Calculations on TiAlSi (space group Cmcm) with r2SCAN yield a formation energy from the elements of -0.50 eV per atom.
With r²SCAN+rVV10, we obtain for Mn3FeTe4 (space group I-42m) a D_calc of 5.41 g/cm3, a formation energy with respect to competing phases of 35 meV/atom and a cohesive energy of 3.57 eV per atom.
Calculations on Bi4HgSe7 (space group C2/m) with r²SCAN+rVV10 yield a D_calc of 7.72 g/cm3, a formation energy with respect to competing phases of 17 meV/atom and a cohesive energy of 2.88 eV per atom.
With r2SCAN, we obtain for Ba3LaCu3NiO8 (space group C2/c) a D_calc of 6.41 g/cm3, a formation energy with respect to competing phases of 52 meV/atom and a cohesive energy of 5.11 eV per atom.
With r2SCAN, we obtain for La3Sn2Si (space group C2/m) a formation energy from the elements of -0.86 eV per atom.
Calculations on chalcopyrite magnesium silicon nitride (ε_biax = -2.4% in the (001) plane) with r2SCAN yield a lowest zone-center optical phonon frequency (negative if imaginary) of 322.2 cm^-1.
Calculations on La2IrPtI (space group P-6m2) with r²SCAN+rVV10 yield a D_calc of 9.17 g/cm3, a formation energy with respect to competing phases of 115 meV/atom, a cohesive energy of 5.86 eV per atom and a density of states at the Fermi level of 0.55 per eV per atom.
With a learned potential, on a structure that the potential relaxed and DFT didn't, we obtain for boric oxide (space group P1) a volume of the MLFF-optimized structure without DFT optimization of 12.94 Å3/atom, an energy of formation ΔE_f from a machine-learned interatomic potential at the geometry optimized with that potential rather than DFT of -2.641 eV per atom and a machine-learned force field energy above the hull of competing phases (MLFF-optimised geometry, not optimised by DFT) of 46 meV/atom. In the lab, B2O3 (P3121) shows a volume of 9.05 Å³/atom (diffraction). In the lab, B2O3 (phase not stated) shows a formation enthalpy of -302 kcal/mol (298 K, crystalline).
With VASP (PBEsol with hybrid band edges), we obtain for SiGe alloy (Ge fraction: 39%, dopant: Ga, doping level: 10^19.33/cm³, growth temperature: 880 °C) (remark: in holes, at the solubility limit) a log10 of the doping limit per cubic centimeter of 20.05.
Calculations on BaAlSbH2 (space group Pnma) with a learned potential, on a structure that the potential relaxed and DFT didn't yield a volume of the MLFF-optimized structure without DFT optimization of 27.12 Å3/atom, an energy of formation ΔE_f from a machine-learned interatomic potential at the geometry optimized with that potential rather than DFT of -0.521 eV per atom and a machine-learned force field energy above the hull of competing phases (MLFF-optimised geometry, not optimised by DFT) of 72 meV/atom.
With LDA, we obtain for zinc-blende SiGe (space group F-43m) (at 0.5 GPa) a harmonic mean of the directional hole effective masses of 0.165 m₀.
With r2SCAN, we obtain for Th2AsO3 (space group C2/m) (temperature: 300) a lattice thermal conductivity along the most conductive direction at room temperature (BTE, r2SCAN) of 8.66 W/m·K, a lattice thermal conductivity along the least conductive direction at room temperature (r2SCAN) of 3.09 W/m·K, a lattice thermal conductivity anisotropy κ_max/κ_min at room temperature (r2SCAN) of 2.8, a κ_L (avg., isotopically pure, 300 K, r2SCAN-BTE) of 6.54 W/m·K, a mean fractional phonon linewidth at room temperature from r²SCAN Boltzmann transport calculations of 1.9 % and a r2SCAN BTE mean free path Λ_50 at 50% thermal conductivity accumulation at room temperature of 28.6 nm.
Calculations on RbMoCl6 (space group Cm) with r²SCAN+U (remark: the magnetic order is undecided) yield a magnetic moment of 0.00 μB/atom.
Calculations on BiPdS (space group P213) with r2SCAN yield a magnetic moment of 0.00 μB/atom.
Calculations on sodium beryllium borate fluoride (space group P21) with r2SCAN yield a D_calc of 2.51 g/cm3, a formation energy with respect to competing phases of 15 meV/atom and a cohesive energy of 5.77 eV per atom.
Calculations on LuRh2In (space group Fm-3m) with r2SCAN yield a D_calc of 11.89 g/cm3, a cohesive energy of 5.28 eV per atom and a density of states at the Fermi level of 0.22 per eV per atom.